With r2SCAN with HSE06 band edges, we obtain for a H interstitial in strontianite (strontium carbonate) an E(1+/1−) - E_VBM of 3.55 eV and an E_CBM - E(1+/1−) of 2.89 eV.
With DFT-r2SCAN, we obtain for monoclinic LiInGe₂O₆ [C2/c, No. 15] a mean net atomic charge of Li from Bader analysis of 0.91 e, a mean net atomic charge of In from Bader analysis of 2.02 e, a mean net atomic charge of Ge from Bader analysis of 2.50 e and a mean net atomic charge of O from Bader analysis of -1.32 e.
Experiment gives unstrained CrB2 (P6/mmm) a volume of 7.82 Å³/atom (diffraction). With AM05, we obtain for AlB2-type chromium diboride (ε_biax = -1% in the (0001) plane) (remark: doubtful) a volume of 7.2 Å3/atom.
With DFT-r2SCAN, we obtain for rhombohedral Na₃Pu₃SnS₈ [R3̄m, No. 166] a DOS at EF of 0.28 per eV per atom.
Calculations on Sr₂SnS₄(010) (Ama2) grown on Ge(110) (Fd3̄m) with r2SCAN+rVV10 with HSE06 band edges yield a valence-band offset (Sr₂SnS₄ minus Ge) of -1.79 eV and a conduction-band offset (Sr₂SnS₄ minus Ge) of 1.12 eV.
Measurements on Cd3(C4O4)2(OH)2 (C2/m) find a volume of 11.71 Å³/atom (291 K, diffraction). Calculations on Cd3(C4O4)2(OH)2 [C2/m] with r2SCAN+rVV10 yield a volume of 11.6 Å3/atom.
Calculations on SrZnGaGe2 [I-4m2] with PET-MAD-S 1.6 (machine-learned potential) (remark: doubtful: it relaxed to a cell whose proportions differ from the given one's by over 8%) yield a softest optical mode frequency at q = 0 (negative if unstable) of 32.94 cm⁻¹.
With DD-RSH-CAM, we obtain for Ba on Rb's site in Rb2CuTaSe4 [Fddd] (remark: further charges may be stable) an E(1+/0) - E_VBM of 3.13 eV and an E_CBM - E(1+/0) of 0.70 eV.